Q: What does r2SCAN give for Y<sub>2</sub>PtSe (Cmcm)?
A: The ΔH<sub>f</sub> is -1.69 eV atom⁻¹.

Q: What does HSE06 give for ZnInAsSe (R3m)?
A: The net magnetization is 0.00 μB per atom.

Task: estimate the r2SCAN+rVV10 with HSE06 band edges result for a cubic TiTc(100)/trigonal SnS<sub>2</sub>(0001) stack (remark: this method failed a lab check: a barrier's change between two metals on one substrate).
Answer: n-type Schottky barrier 0.48 eV and p-type Schottky barrier 1.80 eV

Task: estimate the r2SCAN result for TiPd<sub>5</sub>Al<sub>2</sub> (I4/mmm).
Answer: modulus of elasticity in shear 65.7 GPa, E 176 GPa, Poisson's ratio σ 0.34, theoretical density 9.10 g/cm3, hydrostatic bulk modulus 182 GPa and elastic anisotropy (universal index) 2.1

Q: What does r2SCAN+rVV10 give for the tetragonal TaO<sub>2</sub>(101)/cubic Au(111) interface, lattice match 2?
A: The interface separation energy is 1.73 J m⁻², the d<sub>min</sub> (film–substrate) is 2.84 Å and the contact potential difference Φ(film) − Φ(substrate) is -2.04 eV.

Q: What does r2SCAN give for CuAgAu<sub>2</sub> (P4/mmm)?
A: The ε″ (interband, 0.5 eV) is 26, the ε″ (interband, 0.75 eV) is 19, the ε″ (interband, 1 eV) is 11, the ε″ (interband, 1.25 eV) is 5.1, the ε″ (interband, 1.5 eV) is 2.7 and the ε″ (interband, 2 eV) is 3.9.

Task: estimate the r2SCAN result for Ti<sub>4</sub>CrSi<sub>3</sub> (I4/mcm).
Answer: stiffness matrix element C<sub>11</sub> 301 GPa, stiffness matrix element C<sub>12</sub> 81.9 GPa, stiffness matrix element C<sub>13</sub> 53.4 GPa, stiffness matrix element C<sub>33</sub> 299 GPa, stiffness matrix element C<sub>44</sub> 72.7 GPa and stiffness matrix element C<sub>66</sub> 124 GPa

Task: estimate the r2SCAN+rVV10 shifted to the HSE06 gap result for Cs<sub>2</sub>NaAlBi<sub>2</sub> (Ibam).
Answer: long-wavelength refractive index 2.94, clamped-ion dielectric permittivity ε(∞) 8.63, refractive index at a wavelength of 589 nm 3.61, long-wavelength birefringence 0.257, Δn(589 nm) 0.434 and E<sub>onset</sub> (direct absorption, α = 1/μm) 1.34 eV

Q: What does DD-RSH-CAM give for a Li dopant on a Sr site (LiSr) in SrSeO<sub>3</sub> (P2<sub>1</sub>/c) (remark: further charges may be stable)?
A: The ε(0/1-) − E<sub>v</sub> is 1.67 eV and the E<sub>c</sub> − ε(0/1-) is 5.94 eV.

Task: estimate the r2SCAN result for BaRh<sub>4</sub>P<sub>2</sub> (P4<sub>2</sub>/mnm).
Answer: Bader volume averaged over Ba sites 20.8 Å³, Bader volume averaged over Rh sites 15.9 Å³ and Bader volume averaged over P sites 14.9 Å³

Task: estimate the r2SCAN result for Br substituting for As in CdAs2 (I4122) (1 in 16).
Answer: length of lattice vector a 8.011 Å, length of lattice vector c 4.724 Å, average bond length at the dopant site (4 nearest neighbors) 3.127 Å and volumetric strain based on volume per atom -0.694 %

Q: What does r2SCAN give for Y<sub>4</sub>AgSe<sub>2</sub>S (P2/m)?
A: The bulk modulus B is 76 GPa.

Q: What does r2SCAN give for Mn<sub>5</sub>Si<sub>3</sub> (Cmmm)?
A: The bulk modulus B is 112 GPa.

Task: estimate the HSE06 result for delta-Y<sub>2</sub>S<sub>3</sub>.
Answer: average volume per atom 23.7 Å³ per atom
Experimentally, it has a volume of 23.57 Å³/atom (293 K, diffraction).

Task: estimate the r2SCAN result for Ti3W on amorphous SiO2 (remark: a learned potential made the glass).
Answer: effective work function of the metal on the dielectric 3.737 eV, metal work function after separation from the dielectric 3.578 eV and unrelaxed work of separation 3.218 J m⁻²

Q: What does optB88-vdW give for InGaMgO<sub>4</sub> (R3m) (-1.6% biaxial strain parallel to (0001))?
A: The E(ε) − E(0) is 4.706 meV per atom and the direction-averaged in-plane stress σ<sub>ip</sub> (positive for tension) is -4.314 GPa.

Q: What does HSE06 give for the P–vacancy complex (PS–VMo) in 2H-MoS<sub>2</sub> (remark: P_S–v_Mo(+1) can rearrange into a lower defect; P_S–v_Mo(0) can rearrange into a lower defect; P_S–v_Mo can rearrange into a lower defect; at or just beyond a band edge in HSE06)?
A: The ε(1+/0) − E<sub>v</sub> is -0.08 eV and the E<sub>c</sub> − ε(1+/0) is 1.51 eV.

Task: estimate the vdW-DF-C09 result for Pd<sub>2</sub>Al (I4/mcm).
Answer: calculated band gap E<sub>g</sub> 0.00 eV

Task: estimate the r2SCAN result for HfPdCuIn (F-43m).
Answer: bulk modulus B 152 GPa

Q: What does r2SCAN give for Hf<sub>6</sub>NiAs<sub>2</sub> (P-62m)?
A: The Fermi-level density of states is 0.58 per eV per atom.

Task: estimate the r2SCAN result for Rh3Zn4 (R-3).
Answer: principal EFG component V<sub>zz</sub> at the Rh site 2.58 ×10²¹ V/m² and asymmetry parameter of the electric field gradient at Rh 1

Task: estimate the r2SCAN result for Hf<sub>2</sub>CrSi<sub>2</sub> (P4/mbm).
Answer: absolute local spin moment on Cr including SOC 2.56 μB

Q: What does r2SCAN give for NbSi<sub>2</sub> (Cmcm)?
A: The theoretical density is 5.50 g/cm3, the cohesive energy per atom is 5.65 eV atom⁻¹ and the density of states at the Fermi energy is 0.384 per eV per atom.
Experiment gives NbSi2 (C40, P6222) a density of 5.66 g/cm³.

Q: What does HSE06 give for the Hf–N complex (HfAl–NO) in corundum (Al<sub>2</sub>O<sub>3</sub>) (remark: shallow levels aren't counted)?
A: The lowest stable charge state q<sub>min</sub> is -2 e.

Q: What does r2SCAN give for Ca<sub>6</sub>AuIn<sub>2</sub> (P-62m)?
A: The average volume per atom is 31.7 Å³ per atom.

Task: estimate the r2SCAN result for Ca3Sn2O7 (Cmcm).
Answer: calculated E<sub>g</sub> (direct) 3.33 eV and calculated SOC-corrected band gap 3.34 eV

Task: estimate the r2SCAN+U result for SrNi<sub>2</sub>(PO<sub>4</sub>)<sub>2</sub> (R-3).
Answer: mean net atomic charge of Sr from Bader analysis 1.72 e, mean net atomic charge of Ni from Bader analysis 1.39 e, mean net atomic charge of P from Bader analysis 3.85 e and mean net atomic charge of O from Bader analysis -1.53 e

Q: What does r2SCAN give for BiRhTeO6 (P-31c)?
A: The calculated lowest direct bandgap including spin-orbit interaction is 1.31 eV.

Task: estimate the r2SCAN result for Rh4SnGe3 (Pm).
Answer: modulus of elasticity in shear 49.6 GPa, E 134 GPa, Poisson's ratio σ 0.35, theoretical density 9.66 g/cm3, hydrostatic bulk modulus 132 GPa and elastic anisotropy (universal index) 3.9

Task: estimate the r2SCAN result for Mn<sub>4</sub>Co<sub>8</sub>Ga<sub>3</sub>As (R-3m).
Answer: modulus of elasticity in shear 103 GPa, E 263 GPa, Poisson's ratio σ 0.28, theoretical density 8.82 g/cm3, hydrostatic bulk modulus 198 GPa and elastic anisotropy (universal index) 0.95

Q: What does r2SCAN+rVV10 give for RaGdAgS<sub>3</sub> (C2/m)?
A: The largest magnetic moment from the spin density integrated over an atomic sphere is 6.96 μB.

Task: estimate the r2SCAN+rVV10 result for CuNbO<sub>3</sub> (C2/m).
Answer: net magnetization 0.00 μB per atom